First-principles data

TiTaMnNi (F-43m), -0.5% biaxial strain in the (001) plane
functional: HSE
volume: 13.6 Å³ per atom

Si2Te (Cmcm, no. 63)
functional: r2SCAN+rVV10
volume: 25.9 Å³ per atom

AlPd3Ni3Ti5 (Imm2, no. 44), under 3 GPa pressure
functional: GGA-PBEsol
volume: 13.6 Å³ per atom

Ca2SnP2 (Cmc21)
functional: GGA-PBEsol
volume: 23.6 Å³ per atom

GePb2Te3 (P-3m1, no. 164), under 2 GPa pressure
functional: HSE
volume: 30.5 Å³ per atom

V2MnRaLi2O8 (P-3, no. 147)
functional: r2SCAN+U
volume: 12.7 Å³ per atom

rocksalt zirconium monosulfide
functional: GGA-PBEsol
volume: 17.2 Å³ per atom
observed: ZrS (P4/nmm): volume = 19.88 Å³/atom (diffraction)

Cd2Pb2S3Se (R-3m, no. 166)
functional: GGA-PBEsol
volume: 23.1 Å³ per atom

Er7C2NI12 (P-1, no. 2)
functional: r2SCAN+rVV10
volume: 33.3 Å³ per atom
observed: volume = 33.56 Å³/atom (diffraction)

UPb2Na3Se6 (C2/m, no. 12)
functional: r2SCAN+rVV10
volume: 26.7 Å³ per atom

MgLaPd2Al (I-4m2)
functional: r²SCAN
volume: 20.6 Å³ per atom

Cu2CaSrH6 (C2/c, no. 15)
functional: r²SCAN
volume: 12.1 Å³ per atom

GdMo2Al4 (I4/mmm)
functional: r²SCAN
volume: 17.3 Å³ per atom

Zn2Co9Y (P4/mbm, no. 127)
functional: r²SCAN
volume: 12.7 Å³ per atom

Rb2PbPu3O12 (R-3m)
functional: r²SCAN
volume: 17.2 Å³ per atom

LiInTe2 (lithium indium ditelluride) (P-3m1, no. 164), [11-20] axis strained uniaxially by +1.5%
functional: r²SCAN
volume: 27.5 Å³ per atom

SnCoCuAu (P3m1, no. 156), under 10 GPa pressure
functional: vdW-DF3-opt1
volume: 15.6 Å³ per atom

Zn3Pd4Ti2 (C2/m, no. 12)
functional: r²SCAN
volume: 14.5 Å³ per atom

CuAlTe2 (I-42d), at 0.5 GPa
functional: rVV10
volume: 28.4 Å³ per atom

PbW3 (Pm-3n, no. 223)
functional: PET-OMAD-S (machine-learned potential)
volume: 17.1 Å³ per atom

NaCuZrO3 (Cmcm)
functional: GGA-PBEsol
volume: 13.8 Å³ per atom

Pd7InBi13 (R3)
functional: r²SCAN
volume: 26.0 Å³ per atom

TaNb2Ge6 (C222)
functional: MACE-MPA-0 (machine-learned potential)
volume: 16.3 Å³ per atom

chalcopyrite magnesium silicon arsenide (I-42d, no. 122), ε_biax = +3% in the (001) plane
functional: HSE
volume: 23.7 Å³ per atom

SnSi2Ge3 (P3m1, no. 156)
functional: GGA-PBEsol
volume: 23.6 Å³ per atom

MgMoTeO6 (magnesium tellurite molybdate) (P312, no. 149)
functional: GGA-PBEsol
volume: 11.9 Å³ per atom
observed: MgMoTeO6 (P21212): volume = 13.12 Å³/atom (296 K, diffraction)

Ni3IrTi3Si5 (R3m, no. 160), ε_biax = +2% in the (0001) plane
functional: GGA-PBEsol
volume: 14.9 Å³ per atom

Sc2SiSe (Cmcm, no. 63)
functional: GGA-PBEsol
volume: 18.6 Å³ per atom

NiB8 (P-1)
functional: r²SCAN
volume: 7.5 Å³ per atom

NiPdO2 (R-3m, no. 166)
functional: r2SCAN+SOC
volume: 10.6 Å³ per atom

Ga3ZnIr4 (R-3m, no. 166)
functional: HSE
volume: 13.7 Å³ per atom

La4ZrPb3O4 (I4mm)
functional: r²SCAN
volume: 24.5 Å³ per atom